Measured properties

Q: What cell volume has been measured for SnTe (NaCl type, Fm-3m, Z = 4, 300 K)?
A: 252.3 Å³.

Q: What cell volume has been measured for SrLiSb (Pnma, Z = 4, diffraction)?
A: 327.5 Å³.